DFT results

CsNa2SbS4 [I-42m] / HSE06+BSE / electron–hole binding energy of the lowest direct excitonic state: 1.350 eV / spectral position of the lowest-energy bright exciton: 2.729 eV
CoSnO3 [R-3, No. 148] / DFT-HSE06 / maximum site-projected spin moment: 2.737 μB
La2Sb2Te3 [R-3m] / DFT (LDA) / ΔHf: -0.3 eV/atom
Hf2Se3S [Pmn21] / r²SCAN+rVV10 / bulk elastic modulus: 35 GPa
Ti5HfCN5 [P3m1] / SevenNet-0 (machine-learned potential) / bulk elastic modulus: 280 GPa
YTe2 [P4/nmm, No. 129] / PBEsol+SOC / intrinsic resistivity at 300 K: 30 μΩ cm
CdAl4Sb4O [R3m, No. 160] / mTASK / effective mass of electrons: 0.19 m_e
TlN2F [Cm] / r²SCAN+rVV10 / energy above hull (E_hull): 106 meV per atom / E_coh: 4.07 eV/atom / density ρ: 4.75 g/cc / DFT+SOC formation energy: -0.821 eV/atom
Hf3Fe4Al [P4/mmm, No. 123] / DFT-r2SCAN / Bader volume averaged over Hf sites: 14.2 Å³ / Bader volume averaged over Fe sites: 17.3 Å³ / Bader volume averaged over Al sites: 7.9 Å³
Ta3NbC2As2 [P3m1] / DFT-r2SCAN / optical dielectric constant (real part, 633 nm): -0.53 / imaginary dielectric function ε2(633 nm): 23
PbO (100) (Pbcm) with an YB12 (111) (Fm-3m) overlayer / r²SCAN+rVV10 / shortest interatomic distance across the interface: 2.91 Å
ErPtSb [F-43m, No. 216] / DFT-r2SCAN / cell volume per atom: 23 Å³ per atom
ordered Mg0.5Zn0.5WN2 [P-3m1, No. 164] / DFT-r2SCAN / electron eff. mass (ab plane): 1.0 m_e / electron m* (∥ c): 0.38 m_e
YMo2B6 [P6/mmm, No. 191] / MACE-MPA-0 (machine-learned potential) / lowest optical-branch frequency at the BZ center (negative for an imaginary mode): 60.50 cm-1
TiNiZnIn [F-43m] / DFT-r2SCAN / bulk elastic modulus: 134 GPa
RbPbTlBr6 [P312, No. 149] / DFT-HSE06 / cell volume per atom: 42 Å³ per atom
Au4InSn3 [Pmm2], on the lattice of Au4AgSn3 / DFT-r2SCAN (remark: without LO-TO splitting) / highest phonon wavenumber at q = 0 (without LO–TO splitting): 173 cm-1
B4N2PAs [R3m, No. 160], uniaxial strain ∥ [11-20]: +1.6% / AM05 / N(E) within ~0.2 eV of EF: 0.024 states/eV per atom
TlCuRuCl6 [P21] / r²SCAN+rVV10 / magnetic moment per atom: 0.2 μB per atom
La4CuGe3 [Pmm2, No. 25] / DFT-r2SCAN / ΔHf: -0.7 eV/atom
cubic GaV4Se8 / DFT-PBE / calculated bandgap: 0.0 eV; vs experimental value: band gap = 0.17 eV (cubic lacunar spinel, single crystal, 300 K, infrared reflectivity)
monoclinic AgSbS2 (101) surface [C2/c, No. 15] / r²SCAN+rVV10 (remark: about 0.8 eV more on a face of like energy) / surface semilocal EA: 3.57 eV / depth of the valence band maximum below the vacuum level in semilocal DFT: 5.05 eV
Cs2NaAlBi2 [Ibam, No. 72] / r²SCAN+rVV10 / Vzz(Bi): -34.4 ×10²¹ V/m² / EFG asymmetry (Bi): 0.20 / magnitude of the Bi quadrupole coupling constant: 351 MHz / highest Bi NQR frequency: 58.3 MHz
LiCo(CO3)(PO4) [P2_1, No. 4] / r²SCAN+U shifted to the HSE06 gap / n (λ = 589 nm, E at 20° to a): 2.00 / b-axis refractive index at 589 nm: 2.29 / n(589 nm) at 17° from c: 2.36